rVV10 predicts that RuPtAgAl (F-43m, No. 216) has a lowest optical-branch frequency at the BZ center (negative for an imaginary mode) of 130.4 cm⁻¹.
DFT (r2SCAN) gives AgCuPt (F-43m, No. 216) a lowest optical-branch frequency at the BZ center (negative for an imaginary mode) of 137.2 cm⁻¹, a dimensionless electron–phonon coupling λ_el-ph of 0.130 and an average distance an electron travels between collisions at room temperature of 25.16 nm.
DFT-LDA predicts that Sn5Ge4Si (Cm, No. 8) has a lowest optical-branch frequency at the BZ center (negative for an imaginary mode) of 44.09 cm⁻¹.
MACE-MPA-0 (machine-learned potential) gives TiTaRu2 (P4/mmm, No. 123) a lowest optical-branch frequency at the BZ center (negative for an imaginary mode) of 99.43 cm⁻¹.
DFT (PBEsol) gives lithium niobite (LiNbO2) (+0.75% biaxial strain in the (0001) plane) a lowest optical-branch frequency at the BZ center (negative for an imaginary mode) of 68.95 cm⁻¹, a mean κ_lat (T = 300 K) of 18.66 W m-1 K-1, a lattice thermal conductivity κ_⊥ (normal to c) at room temperature of 25.69 W m-1 K-1, a lattice thermal conductivity κ_L along c at room temperature of 4.591 W m-1 K-1 and an isotopically pure lattice thermal conductivity κ_pure at room temperature, averaged over x, y and z of 18.96 W m-1 K-1.
DFT (PBEsol) predicts that NaSbF6 (sodium hexafluoroantimonate(V)) (Fm-3m, No. 225) (at 6 GPa) has a lowest optical-branch frequency at the BZ center (negative for an imaginary mode) of -93.47 cm⁻¹.
GFN1-xTB (tight binding) predicts that MoSi3C4 (P3m1, No. 156) has a lowest optical-branch frequency at the BZ center (negative for an imaginary mode) of 102.6 cm⁻¹.
MACE-MPA-0 (machine-learned potential) predicts that alpha′-Ag3In (Pm-3m) (-1.5% biaxial strain in the (001) plane) has a lowest optical-branch frequency at the BZ center (negative for an imaginary mode) of 79.49 cm⁻¹.
DFT (PBEsol) predicts that AlB2-type vanadium diboride (-0.75% uniaxial strain along [11-20]) has a lowest optical-branch frequency at the BZ center (negative for an imaginary mode) of 483.9 cm⁻¹, a dimensionless electron–phonon coupling λ_el-ph of 0.310 and an average distance an electron travels between collisions at room temperature of 9.849 nm.
SevenNet-l3i5 (machine-learned potential) gives Ti3Ni2 (P-3m1, No. 164) a lowest optical-branch frequency at the BZ center (negative for an imaginary mode) of 119.0 cm⁻¹.
PET-MAD-S 1.6 (machine-learned potential) gives CsLaMoO5 (P4/nmm, No. 129) a lowest optical-branch frequency at the BZ center (negative for an imaginary mode) of 40.70 cm⁻¹.
DFT-LDA predicts that GaBP2 (P3m1) has a lowest optical-branch frequency at the BZ center (negative for an imaginary mode) of 111.5 cm⁻¹.
Experimentally, unstrained LiCoO2 (R-3m) has a thermal conductivity of 4 W/(m K) (polycrystal, 280 K, steady-state). DFT (PBEsol) predicts that layered LiCoO2 (R-3m) (+1.5% biaxial strain in the (0001) plane) has a lowest optical-branch frequency at the BZ center (negative for an imaginary mode) of 234.3 cm⁻¹, a mean κ_lat (T = 300 K) of 23.69 W m-1 K-1, a lattice thermal conductivity κ_⊥ (normal to c) at room temperature of 32.17 W m-1 K-1, a lattice thermal conductivity κ_L along c at room temperature of 6.727 W m-1 K-1 and an isotopically pure lattice thermal conductivity κ_pure at room temperature, averaged over x, y and z of 24.09 W m-1 K-1.
GFN1-xTB (tight binding) predicts that Si2GeSn (Pmm2) has a lowest optical-branch frequency at the BZ center (negative for an imaginary mode) of 57.09 cm⁻¹.
DFT (PBEsol) predicts that Mg3InC (Pm-3m, No. 221) has a lowest optical-branch frequency at the BZ center (negative for an imaginary mode) of 131.4 cm⁻¹, a dimensionless electron–phonon coupling λ_el-ph of 0.321 and an average distance an electron travels between collisions at room temperature of 13.34 nm.
DFT (PBEsol) predicts that RhAgCu2 (P3m1) has a lowest optical-branch frequency at the BZ center (negative for an imaginary mode) of 61.81 cm⁻¹, a ρ_ab (phonon-limited, 300 K) of 8.954 micro-ohm cm, a dimensionless electron–phonon coupling λ_el-ph of 0.327 and an average distance an electron travels between collisions at room temperature of 9.809 nm.